Simulation summary

Q: What does PET-MAD-S 1.6 (machine-learned potential) give for TiLi$_{2}$F$_{6}$ [#162]?
A: The wavenumber of the lowest-lying optical phonon at the Brillouin zone centre (negative if imaginary) is 174.0 cm⁻¹.

Task: estimate the PET-OMAD-S (machine-learned potential) result for AlB2-type MgB$_{2}$ (uniaxially strained by +3% along [11$\bar{2}$0]).
Answer: wavenumber of the lowest-lying optical phonon at the Brillouin zone centre (negative if imaginary) 309.4 cm⁻¹

Q: What does DFT (r2SCAN) give for Sc$_{3}$Te$_{2}$Se [#164] (uniaxial strain ∥ [0001]: -4.5%, transverse dimensions constant)?
A: The wavenumber of the lowest-lying optical phonon at the Brillouin zone centre (negative if imaginary) is 107.1 cm⁻¹.

Task: estimate the PET-MAD-S 1.6 (machine-learned potential) result for Ti2Ge [I4/mcm].
Answer: wavenumber of the lowest-lying optical phonon at the Brillouin zone centre (negative if imaginary) 91.41 cm⁻¹

Q: What does DFT (PBEsol) give for Cd$_{2}$RaSb$_{2}$ [#164] (under 2 GPa pressure)?
A: The wavenumber of the lowest-lying optical phonon at the Brillouin zone centre (negative if imaginary) is 39.26 cm⁻¹.

Task: estimate the PET-MAD-S 1.6 (machine-learned potential) result for Rb$_{3}$KH$_{4}$Po$_{4}$ [#44].
Answer: wavenumber of the lowest-lying optical phonon at the Brillouin zone centre (negative if imaginary) 27.30 cm⁻¹

Task: estimate the hybrid DFT (HSE06) result for In$_{2}$AlMg [#119] (under biaxial strain of +3% in the (001) plane, other dimensions fixed).
Answer: wavenumber of the lowest-lying optical phonon at the Brillouin zone centre (negative if imaginary) 78.08 cm⁻¹

Q: What does PET-MAD-S 1.6 (machine-learned potential) give for HgSn$_{2}$MgTe$_{4}$ [#10]?
A: The wavenumber of the lowest-lying optical phonon at the Brillouin zone centre (negative if imaginary) is 31.23 cm⁻¹.

Q: What does DFT (PBEsol) give for Mg$_{5}$CuY [#123]?
A: The wavenumber of the lowest-lying optical phonon at the Brillouin zone centre (negative if imaginary) is 105.4 cm⁻¹.

Q: What does PET-OMAD-S (machine-learned potential) give for Hf$_{2}$CSi [#194]?
A: The wavenumber of the lowest-lying optical phonon at the Brillouin zone centre (negative if imaginary) is 63.96 cm⁻¹.

Task: estimate the PET-MAD-S 1.6 (machine-learned potential) result for NbAs [#129] (at the lattice parameters of HfAs).
Answer: wavenumber of the lowest-lying optical phonon at the Brillouin zone centre (negative if imaginary) -35.98 cm⁻¹

Q: What does MACE-MPA-0+D3(BJ) (machine-learned potential) give for PtRb$_{2}$ [#225]?
A: The wavenumber of the lowest-lying optical phonon at the Brillouin zone centre (negative if imaginary) is 68.24 cm⁻¹.

Q: What does HSE06+D3 give for AsSeCl [#156] (under 4 GPa pressure)?
A: The wavenumber of the lowest-lying optical phonon at the Brillouin zone centre (negative if imaginary) is 112.4 cm⁻¹.

Task: estimate the DFT (PBEsol) result for δ-AuSn [P63/mmc] (-2.4% biaxial strain in the (0001) plane).
Answer: wavenumber of the lowest-lying optical phonon at the Brillouin zone centre (negative if imaginary) 62.90 cm⁻¹

Q: What does MACE-MPA-0 (machine-learned potential) give for Hg$_{4}$Mg$_{3}$S$_{5}$Se$_{2}$ [#160]?
A: The wavenumber of the lowest-lying optical phonon at the Brillouin zone centre (negative if imaginary) is 18.51 cm⁻¹.

Q: What does MACE-MPA-0 (machine-learned potential) give for InCsTe$_{2}$ [#119]?
A: The wavenumber of the lowest-lying optical phonon at the Brillouin zone centre (negative if imaginary) is 46.17 cm⁻¹.

Q: What does DFT (PBEsol) give for Zn$_{2}$PtHf [#225]?
A: The wavenumber of the lowest-lying optical phonon at the Brillouin zone centre (negative if imaginary) is 84.27 cm⁻¹.

Task: estimate the DFT (PBEsol) result for HgCd$_{3}$Te$_{4}$ [#160].
Answer: wavenumber of the lowest-lying optical phonon at the Brillouin zone centre (negative if imaginary) 19.97 cm⁻¹

Q: What does DFT (PBEsol) give for BiHgLiF$_{6}$ [#143] (uniaxially strained by +1% along [0001])?
A: The wavenumber of the lowest-lying optical phonon at the Brillouin zone centre (negative if imaginary) is 53.81 cm⁻¹, the average electronic part of the relative permittivity is 3.480, the directionally averaged long-wavelength refractive index is 1.865 and the Δn (n$_{e}$ − n$_{o}$) is 0.044.

Q: What does DFT (PBEsol) give for AlGa$_{2}$AsSb$_{2}$ [#156] (uniaxially strained by +2.25% along [0001])?
A: The wavenumber of the lowest-lying optical phonon at the Brillouin zone centre (negative if imaginary) is 44.23 cm⁻¹.

Task: estimate the PET-OMat-S (machine-learned potential) result for AlInPd$_{4}$La$_{2}$ [#164].
Answer: wavenumber of the lowest-lying optical phonon at the Brillouin zone centre (negative if imaginary) 52.34 cm⁻¹

Task: estimate the DFT (PBEsol) result for Mg2SnSe4 [I-42m] (on the lattice of Mg2GeSe4).
Answer: wavenumber of the lowest-lying optical phonon at the Brillouin zone centre (negative if imaginary) 66.73 cm⁻¹, average electronic part of the relative permittivity 6.146, directionally averaged long-wavelength refractive index 2.479 and Δn (n$_{e}$ − n$_{o}$) -0.012

Q: What does DFT (PBEsol) give for monoclinic H$_{2}$CdO$_{2}$ (under biaxial strain of +3% in the (001) plane, other dimensions fixed)?
A: The wavenumber of the lowest-lying optical phonon at the Brillouin zone centre (negative if imaginary) is 70.54 cm⁻¹, the average electronic part of the relative permittivity is 3.599 and the directionally averaged long-wavelength refractive index is 1.897.
As measured, unstrained H2CdO2 (P-3m1) has a refractive index of 1.802 (at 589 nm, in the basal plane).

Task: estimate the DFT (PBEsol) result for β-HgS [#216] (+2% isotropic strain within the (001) plane).
Answer: wavenumber of the lowest-lying optical phonon at the Brillouin zone centre (negative if imaginary) 156.2 cm⁻¹

Task: estimate the SG4 result for hexagonal GeO$_{2}$ (under biaxial strain of +3% in the (0001) plane, other dimensions fixed).
Answer: wavenumber of the lowest-lying optical phonon at the Brillouin zone centre (negative if imaginary) 103.5 cm⁻¹, average electronic part of the relative permittivity 3.014, directionally averaged long-wavelength refractive index 1.736 and Δn (n$_{e}$ − n$_{o}$) 0.019
In experiments on unstrained GeO2 (P42/mnm), the electronic permittivity is 4.1 (in the basal plane). In experiments on unstrained GeO2 (hexagonal, P3121), the size of the birefringence is 0.04. In experiments on unstrained GeO2 (quartz, P3121), the refractive index is 1.735.

Q: What does vdW-DF2 give for AgNaC$_{2}$ [#123]?
A: The wavenumber of the lowest-lying optical phonon at the Brillouin zone centre (negative if imaginary) is 98.73 cm⁻¹.

Q: What does DFT (PBEsol) give for GaTiZr$_{4}$ [#123]?
A: The wavenumber of the lowest-lying optical phonon at the Brillouin zone centre (negative if imaginary) is 62.50 cm⁻¹.

Task: estimate the DFT (r2SCAN) result for Ni3V2O8 [P-1].
Answer: wavenumber of the lowest-lying optical phonon at the Brillouin zone centre (negative if imaginary) 118.6 cm⁻¹

Q: What does DFT (PBEsol) give for GaB4As4Sb [Imm2]?
A: The wavenumber of the lowest-lying optical phonon at the Brillouin zone centre (negative if imaginary) is 76.91 cm⁻¹.

Q: What does DFT (r2SCAN) give for Y$_{2}$CN$_{2}$O$_{2}$ [#164] (+6.75% shear, axes [11$\bar{2}$0] and [1$\bar{1}$00])?
A: The wavenumber of the lowest-lying optical phonon at the Brillouin zone centre (negative if imaginary) is 119.0 cm⁻¹, the average electronic part of the relative permittivity is 3.807 and the directionally averaged long-wavelength refractive index is 1.951.

Task: estimate the hybrid DFT (HSE06) result for L12 Ni$_{3}$Cr [#221] (uniaxial strain ∥ [001]: +2%, transverse dimensions constant) (remark: doubtful).
Answer: wavenumber of the lowest-lying optical phonon at the Brillouin zone centre (negative if imaginary) 197.6 cm⁻¹

Q: What does DFT (r2SCAN) give for Cu2ZnSnS3Se [P1] (+2% uniaxial strain along [010])?
A: The wavenumber of the lowest-lying optical phonon at the Brillouin zone centre (negative if imaginary) is 69.41 cm⁻¹.